Simulation summary

At the PBEsol level, c-BN (+3.6% uniaxial strain parallel to [001]) shows a G_VRH of 370.0 GPa, an E_Hill of 822.6 GPa, a strain energy of 16.96 meV per atom, a σ (uniaxial, tension positive) of 26.09 GPa and a Hill-averaged Poisson ratio of 0.112. Experimentally, unstrained BN (cubic, F-43m) has a Young's modulus of 890 GPa and a Poisson's ratio of 0.12. Experimentally, unstrained BN (zincblende, F-43m) has a shear modulus of 399 GPa (single crystal, Brillouin scattering).